Computed values

* alpha-aluminum oxyhydroxide, electrons in the conduction band: HSE06 with spin–orbit coupling thermopower at 300 K for a doping level of 1e+18 cm⁻³ -376 uV/K, thermopower at 300 K for a doping level of 1e+19 cm⁻³ -188 uV/K, thermopower at 300 K for a doping level of 1e+20 cm⁻³ -56 uV/K
* digallium pentatelluride (space group I4/m, tetragonal): r²SCAN+rVV10 calculated direct band gap 1.21 eV; vs observed: Ga2Te5 (I4/m): smallest direct gap 1.36 eV (film, optical absorption corrected for scattering)
* Sc3MgRu2 (space group P4/mmm, tetragonal), (101) surface, terminated by Ru over Sc: DFT-r2SCAN surface energy per unit area 1.78 J/m²
* Ca3MgAg2 (space group P4/mmm, tetragonal), neutral Mg monovacancy, relative to the pure elements, supercell of 24 atoms: r²SCAN+SOC (remark: doubtful: it includes the strain energy of another functional's geometry) E_f 0.76 eV